First-principles data

| formula | space group | lab value | method | result |
|---|---|---|---|---|
| Nb₄GaC₂As | No. 187 | - | r²SCAN | energy above hull 18 meV/atom; cohesive energy 6.50 eV/atom; states at Fermi level 0.33 per eV per atom; unenhanced Sommerfeld coefficient 6.24 mJ/(mol K²); density 7.77 g/cm³ |
| La₂Mg₄CoPt | No. 38 | - | r²SCAN | energy above hull 60 meV/atom; cohesive energy 3.51 eV/atom; states at Fermi level 0.52 per eV per atom; unenhanced Sommerfeld coefficient 9.76 mJ/(mol K²); density 5.57 g/cm³; formation energy with spin-orbit coupling -0.369 eV/atom |
| Cr2C | Pnnm | - | r²SCAN | energy above hull 13 meV/atom; cohesive energy 4.85 eV/atom; states at Fermi level 0.30 per eV per atom; unenhanced Sommerfeld coefficient 2.10 mJ/(mol K²); density 6.06 g/cm³ |
| SnOS | No. 87 | - | PET-MAD, harmonic, on a structure that the potential relaxed and DFT didn't | ratio of the lowest phonon gap's upper edge to its lower (1 if there is no gap) by a learned potential 1.02; zero-point energy by a learned potential 52.9 meV per atom; vibrational entropy at 298 K by a learned potential 69.9 J/(mol K) |
| ordered ZrHf₁.₅Ti₀.₅O | No. 44 | - | PBEsol+DMFT | electronic heat capacity coefficient γ 5.296 mJ/(mol K²) |
| Zr₄Ni₂S | No. 12 | - | r²SCAN | energy above hull 45 meV/atom; cohesive energy 5.76 eV/atom; states at Fermi level 0.61 per eV per atom; unenhanced Sommerfeld coefficient 10.15 mJ/(mol K²); density 6.66 g/cm³ |
| VNi₃Se₄ | No. 44 | - | PBEsol+DMFT | electronic heat capacity coefficient γ 36.136 mJ/(mol K²) |
| ScTi5Co6 | Immm | - | PBEsol+DMFT | electronic heat capacity coefficient γ 61.78 mJ/(mol K²) |
| La₆Au₂In | No. 71 | - | r²SCAN | energy above hull 55 meV/atom; cohesive energy 4.18 eV/atom; states at Fermi level 1.24 per eV per atom; unenhanced Sommerfeld coefficient 26.28 mJ/(mol K²); density 7.54 g/cm³; formation energy with spin-orbit coupling -0.552 eV/atom |
| Mg₄Cu₂S₅O | No. 12 | - | PBEsol+DMFT | electronic heat capacity coefficient γ 0.61 mJ/(mol K²) |
| FePdPtAu | No. 99 | - | r²SCAN | energy above hull 43 meV/atom; cohesive energy 4.65 eV/atom; states at Fermi level 0.46 per eV per atom; unenhanced Sommerfeld coefficient 4.32 mJ/(mol K²); density 15.15 g/cm³; formation energy with spin-orbit coupling -0.174 eV/atom |
| CoAl4 | I4/mmm | - | PBEsol | lowest optical phonon at the zone centre (negative if imaginary) 85.45 cm⁻¹; mean linear thermal expansion coefficient at 300 K 14.32 10⁻⁶/K; mean Grüneisen parameter at 300 K 1.745; heat capacity at constant pressure at 300 K 115.30 J/(mol K); entropy at 298.15 K 123.80 J/(mol K) |
| Cr₂CoB₂ | No. 71 | - | r²SCAN | energy above hull 71 meV/atom; cohesive energy 5.08 eV/atom; states at Fermi level 0.83 per eV per atom; unenhanced Sommerfeld coefficient 9.85 mJ/(mol K²); density 6.96 g/cm³ |
| Y₃CuSn₂ | No. 62 | - | r²SCAN | energy above hull 27 meV/atom; cohesive energy 4.53 eV/atom; states at Fermi level 0.58 per eV per atom; unenhanced Sommerfeld coefficient 8.16 mJ/(mol K²); density 6.05 g/cm³; formation energy with spin-orbit coupling -0.732 eV/atom |
| TiTa₃Mn₂ | No. 123 | - | r²SCAN | energy above hull 39 meV/atom; cohesive energy 5.89 eV/atom; states at Fermi level 0.58 per eV per atom; unenhanced Sommerfeld coefficient 8.28 mJ/(mol K²); density 12.76 g/cm³; formation energy with spin-orbit coupling -0.062 eV/atom |
| CuCdF6 | R-3 | - | r²SCAN | energy above hull 53 meV/atom; cohesive energy 3.00 eV/atom; states at Fermi level 0.20 per eV per atom; unenhanced Sommerfeld coefficient 3.84 mJ/(mol K²); density 4.70 g/cm³ |
| Y₂CuAuGe₂ | No. 156 | - | r²SCAN | energy above hull 17 meV/atom; cohesive energy 4.71 eV/atom; states at Fermi level 0.14 per eV per atom; unenhanced Sommerfeld coefficient 2.04 mJ/(mol K²); density 8.10 g/cm³; formation energy with spin-orbit coupling -0.838 eV/atom |
| EuGa₂Si₂O₈ | No. 147 | - | r²SCAN | vibrational entropy (50 K) 23 J/(mol K); vibrational entropy (100 K) 74 J/(mol K); vibrational entropy (200 K) 169 J/(mol K); vibrational entropy (298 K) 250 J/(mol K); vibrational entropy (600 K) 429 J/(mol K); vibrational entropy (1000 K) 582 J/(mol K) |
| SrTeO4 | Pbcn | - | r²SCAN | vibrational entropy (50 K) 12.0 J/(mol K); vibrational entropy (100 K) 36.6 J/(mol K); vibrational entropy (200 K) 85.2 J/(mol K); vibrational entropy (298 K) 126.0 J/(mol K); vibrational entropy (600 K) 214.8 J/(mol K); vibrational entropy (1000 K) 287.4 J/(mol K) |
| triclinic ZnMoO₄ | - | - | r²SCAN | isochoric heat capacity (50 K) 24.6 J/(mol K); isochoric heat capacity (100 K) 57.6 J/(mol K); isochoric heat capacity (200 K) 94.2 J/(mol K); isochoric heat capacity (298 K) 112.8 J/(mol K); isochoric heat capacity (600 K) 136.2 J/(mol K); isochoric heat capacity (1000 K) 144.6 J/(mol K) |
| Zr₂CrRh | No. 65 | - | PBEsol+DMFT | electronic heat capacity coefficient γ 17.008 mJ/(mol K²) |
| MnNiP | P-62m | - | r²SCAN | vibrational entropy (50 K) 3.6 J/(mol K); vibrational entropy (100 K) 18.9 J/(mol K); vibrational entropy (200 K) 52.2 J/(mol K); vibrational entropy (298 K) 77.7 J/(mol K); vibrational entropy (600 K) 126.9 J/(mol K); vibrational entropy (1000 K) 164.4 J/(mol K) |
| Ca₂Pt₆As | No. 12 | - | r²SCAN | energy above hull 48 meV/atom; cohesive energy 5.34 eV/atom; states at Fermi level 0.47 per eV per atom; unenhanced Sommerfeld coefficient 9.90 mJ/(mol K²); density 13.55 g/cm³; formation energy with spin-orbit coupling -0.731 eV/atom |
| Co₂PtCu₄ | No. 1 | - | PBEsol+DMFT | electronic heat capacity coefficient γ 113.68 mJ/(mol K²) |
| Ba3InN | C2/m | - | r2SCAN+rVV10 | energy above hull 0.0 meV/atom; cohesive energy 3.46 eV/atom; states at Fermi level 0.41 per eV per atom; unenhanced Sommerfeld coefficient 4.80 mJ/(mol K²); density 5.10 g/cm³ |
| FeIr₃ | No. 166 | - | PBEsol+DMFT | electronic heat capacity coefficient γ 18.664 mJ/(mol K²) |
| V₂SiO₄ | No. 62 | - | r2SCAN+U | isochoric heat capacity (50 K) 9.1 J/(mol K); isochoric heat capacity (100 K) 38.5 J/(mol K); isochoric heat capacity (200 K) 90.3 J/(mol K); isochoric heat capacity (298 K) 120.4 J/(mol K); isochoric heat capacity (600 K) 156.1 J/(mol K); isochoric heat capacity (1000 K) 167.3 J/(mol K) |
| Zr₅CuSn₃ | No. 193 | - | r²SCAN | vibrational entropy (50 K) 36.9 J/(mol K); vibrational entropy (100 K) 119.7 J/(mol K); vibrational entropy (200 K) 248.4 J/(mol K); vibrational entropy (298 K) 332.1 J/(mol K); vibrational entropy (600 K) 485.1 J/(mol K); vibrational entropy (1000 K) 599.4 J/(mol K) |
| 2H-ZnSe | - | volume = 22.39 Å³/atom (diffraction), density = 5.26 g/cm³ (wurtzite, 300 K); ZnSe (F-43m): bulk modulus = 61.8 GPa, heat capacity = 49 J/(mol K) (300 K) | r²SCAN | volume at 300 K 22.96 Å³/atom; density at 300 K 5.22 g/cm³; static bulk modulus 65 GPa; bulk modulus at 0 K 64 GPa; bulk modulus at 300 K 63 GPa; heat capacity at constant pressure at 300 K 47.6 J/(mol K) |
| LaAsS | No. 62 | - | r²SCAN | vibrational entropy (50 K) 9.9 J/(mol K); vibrational entropy (100 K) 34.5 J/(mol K); vibrational entropy (200 K) 75.3 J/(mol K); vibrational entropy (298 K) 102.6 J/(mol K); vibrational entropy (600 K) 153.6 J/(mol K); vibrational entropy (1000 K) 191.4 J/(mol K) |
| Ag₃AuIn₈ | No. 221 | - | r²SCAN | mean linear thermal expansion coefficient at 300 K 21.93 10⁻⁶/K; mean Grüneisen parameter at 300 K 2.214; heat capacity at constant pressure at 300 K 309.6 J/(mol K); entropy at 298.15 K 569.6 J/(mol K) |
| MgSc₂Ni | No. 123 | - | PBEsol+DMFT | electronic heat capacity coefficient γ 8.220 mJ/(mol K²) |